Simulation summary

HSE06 run on KSbP2Se6 in P21, monoclinic finished: calculated E_g = 2.6 eV
r2SCAN run on Cu2AlBS4 in I-4, tetragonal finished: electron mass m* in the basal (ab) plane = 0.40 mₑ, effective electron mass in the c direction = 0.77 mₑ
r2SCAN run on Mn3Sn2Se2 in R-3m, rhombohedral, As substituting for Sn (AsSn) (12-fold site), on 1 of 8 sublattice sites (remark: doubtful: it includes the strain energy of another functional's geometry) finished: substitution energy = 0.1 eV
r2SCAN+DMFT at 600 K with J = 1.05 eV and a fixed double counting, paramagnetic run on Th6MnTl2 in P-62m, hexagonal, j: 1.05, double counting: fixed, kelvin: 600 finished: DMFT gap in the paramagnetic phase = 0.0 eV, largest long-lived local moment along one axis in paramagnetic DMFT = 1.62 Bohr magnetons, maximum DMFT instantaneous local moment √⟨m_z²⟩ = 2.67 Bohr magnetons
r2SCAN+rVV10 run on ZrGeSe3S in Cmc21, orthorhombic, for T = 300 K finished: lattice heat conductivity = 7.3 W/m-K, isotopically pure lattice thermal conductivity = 7.6 W/m-K, lattice thermal conductivity of a polycrystal with 100 nm grains = 4.4 W/m-K, phononic thermal diffusivity = 4.5 mm²/s, isochoric heat capacity per unit volume = 1.61 MJ/(m³ K), heat-capacity-weighted anharmonic phonon linewidth as a percentage of frequency = 0.87
r2SCAN run on Ca4Pd2Al3 in C2/m, monoclinic finished: single-crystal elastic constant C44 = 33.0 GPa, single-crystal elastic constant C55 = 16.0 GPa, single-crystal elastic constant C66 = 36.2 GPa, single-crystal elastic constant C15 = -7.3 GPa, single-crystal elastic constant C25 = -5.7 GPa, single-crystal elastic constant C35 = 4.2 GPa
r2SCAN+U run on CaCo7Al16O32 in P-43m, cubic finished: modulus of rigidity = 90 GPa, Young's modulus = 236 GPa
r2SCAN with HSE06 band edges run on A-type yttria in P-3m1, trigonal, Y-site vacancy (VY) (remark: further charges may be stable) finished: ε(+/2+) − E_v = 0.62 eV, E_c − ε(+/2+) = 5.13 eV, ε(-/+) − E_v = 1.37 eV, E_c − ε(-/+) = 4.38 eV, ε(3-/-) − E_v = 1.43 eV, E_c − ε(3-/-) = 4.31 eV
HSE06 run on Au2(SeO3)2(SeO4) in Cmc21, orthorhombic, Cd substituting for Au (CdAu) finished: ε(-/0) − E_v = 1.01 eV, E_c − ε(-/0) = 1.66 eV
r2SCAN run on Heusler Rh2MnSn finished: mean atomic volume = 15 A^3/atom [experimental value: volume = 15.20 Å³/atom (diffraction)]
r2SCAN run on Y2ZrCu6 in P6/mmm, hexagonal finished: shortest Cu–Cu bond length = 2.40 Å, shortest Zr–Cu bond length = 2.93 Å, shortest Y–Cu bond length = 2.96 Å
r2SCAN run on FeB-type manganese monoboride in Pnma, orthorhombic finished: reflectance (λ = 450 nm) = 52 %, reflectance (λ = 550 nm) = 58 %, reflectance (λ = 633 nm) = 59 %, reflectance (λ = 650 nm) = 59 %
r2SCAN+U run on MgFe(SeO4)2 in I-4m2 finished: u_rms,∥c(Mg, 298 K) = 0.103 Å, u_rms of Mg perpendicular to c at 298 K = 0.114 Å, u_rms,∥c(Fe, 298 K) = 0.091 Å, u_rms of Fe perpendicular to c at 298 K = 0.098 Å, u_rms,∥c(Se, 298 K) = 0.077 Å, u_rms of Se perpendicular to c at 298 K = 0.089 Å
r2SCAN+rVV10 run on Pd(111) coating on Sc2O3(110) (remark: this method failed a lab check: a work of adhesion's change between two substrates) finished: W_sep = 1.39 J/m2, W_ad (capped at 2γ_metal) = 1.39 J/m2, Young–Dupré contact angle = 105 deg
r2SCAN run on SrMg2Cu in Cmcm finished: modulus of rigidity = 18.9 GPa, Young's modulus = 47.8 GPa, Poisson's ratio = 0.26, density = 3.29 g/cm³, bulk modulus −V(∂P/∂V) = 32.2 GPa, A^U = 1.1
r2SCAN+rVV10 run on potassium tetrabromoaluminate in Pnna, orthorhombic finished: average vibrational frequency of the potassium atoms = 101 cm^-1, average vibrational frequency of the aluminum atoms = 343 cm^-1, average vibrational frequency of the bromine atoms = 97 cm^-1